{"compound": "In3Al2Sb4As", "space_group": "Imm2, #44", "method": "PET-OMat-S (machine-learned potential)", "volume [Å³/atom]": 32.4}
{"compound": "Gd2O3", "space_group": "C2/m, #12", "method": "r2SCAN", "volume [Å³/atom]": 14.4, "lab value": "Gd2O3 (Ia-3): volume 15.80 Å³/atom (293 K, diffraction)"}
{"compound": "ScGaAl2N4", "space_group": "Cmmm, #65", "method": "PET-OMAD-S (machine-learned potential)", "volume [Å³/atom]": 9.4}
{"compound": "CuAlCl4", "space_group": "I-4, #82", "method": "rVV10", "remark": "doubtful: it relaxed to a cell whose proportions differ from the given one's by over 8%", "volume [Å³/atom]": 23.6, "lab value": "CuAlCl4 (Pna21): volume 25.06 Å³/atom (293 K, diffraction)"}
{"compound": "Zr2TiPd3", "space_group": "Imma, #74", "method": "r2SCAN", "volume [Å³/atom]": 17.4}
{"compound": "CsLaP4O12", "space_group": "P21, #4", "method": "vdW-DF2", "volume [Å³/atom]": 17.2, "lab value": "volume 16.23 Å³/atom (293 K, diffraction)"}
{"compound": "HgSb2S4", "space_group": "C2/m, #12", "method": "rVV10", "volume [Å³/atom]": 25.8}
{"compound": "BaSr2Cd", "space_group": "I4/mmm", "method": "HSE06", "volume [Å³/atom]": 47.8}
{"compound": "Ti2Ni", "space_group": "I4/mcm, #140", "method": "r2SCAN", "volume [Å³/atom]": 14.9, "lab value": "Ti2Ni (Fd-3m): volume 15.11 Å³/atom (diffraction)"}
{"compound": "Hf2TaMn3", "space_group": "R-3m, #166", "method": "HSE03", "remark": "doubtful", "volume [Å³/atom]": 18.4}
{"compound": "KTa6Ni30Cu6Te6", "space_group": "Cmmm", "method": "r²SCAN+rVV10", "volume [Å³/atom]": 15.1}
{"compound": "NaCaSnBrCl4", "space_group": "Cm, #8", "method": "r²SCAN+rVV10", "volume [Å³/atom]": 29.6}
{"compound": "LaRhSn2", "space_group": "Cmcm, #63", "method": "r2SCAN", "volume [Å³/atom]": 24.3}
{"compound": "HfTiCu2Sn4", "space_group": "P4mm, #99", "method": "r2SCAN", "volume [Å³/atom]": 19.2}
{"compound": "MgLaZn2Cd", "space_group": "I-4m2, #119", "method": "PET-OMat-S (machine-learned potential)", "volume [Å³/atom]": 22.8}
{"compound": "YNb2Co9", "space_group": "R-3m, #166", "method": "r2SCAN", "volume [Å³/atom]": 13.2}
{"compound": "LuCrO4Cl", "space_group": "C2/m", "method": "r2SCAN", "volume [Å³/atom]": 15.3}
{"compound": "Na2ScSbTe4", "space_group": "P2/m, #10", "method": "MS-B86bl", "volume [Å³/atom]": 31.1}
{"compound": "La3CuO5", "space_group": "P-1, #2", "method": "r2SCAN", "volume [Å³/atom]": 16.9}
{"compound": "MgCdSe2", "space_group": "P-4m2, #115", "method": "HSE06", "volume [Å³/atom]": 27.6}
{"compound": "Hg3ZnS2Se2", "space_group": "P3m1, #156", "method": "Stillinger-Weber (force field)", "volume [Å³/atom]": 25.1}
{"compound": "GdNbSiN4", "space_group": "Pna21", "method": "r²SCAN+rVV10", "volume [Å³/atom]": 13.1}
{"compound": "CdZr3O", "space_group": "Cmcm, #63", "method": "PBEsol", "volume [Å³/atom]": 17.7}
{"compound": "Mg4Sc6HfZr", "space_group": "I4/mmm, #139", "system": "+2% biaxial strain in the (001) plane", "method": "r2SCAN", "volume [Å³/atom]": 23.8}
{"compound": "Rb2VO3", "space_group": "Cmcm, #63", "method": "r²SCAN+U", "volume [Å³/atom]": 17.0}
{"compound": "BaCF", "space_group": "C2/m, #12", "system": "+1.2% biaxial strain in the (001) plane", "method": "PET-MAD-S 1.6 (machine-learned potential)", "volume [Å³/atom]": 21.8}
{"compound": "Fr2PdPtH4", "space_group": "Amm2, #38", "method": "PET-MAD-S 1.6 (machine-learned potential)", "volume [Å³/atom]": 24.3}
{"compound": "ZrCoSi", "space_group": "Pnma, #62", "method": "r²SCAN+rVV10", "volume [Å³/atom]": 14.5}
{"compound": "GeSi4C5", "space_group": "P3m1", "method": "LDA", "volume [Å³/atom]": 10.5}
{"compound": "PrAgAl3", "space_group": "I4mm, #107", "method": "PBEsol+U", "remark": "doubtful: the cell isn't fully relaxed", "volume [Å³/atom]": 20.0}
{"compound": "NiRhGe", "space_group": "Pnma", "system": "random alloy", "method": "r2SCAN", "volume [Å³/atom]": 12.9}
{"compound": "Fr2PdF6", "space_group": "Fm-3m, #225", "method": "PET-MAD-S 1.6 (machine-learned potential)", "volume [Å³/atom]": 20.3}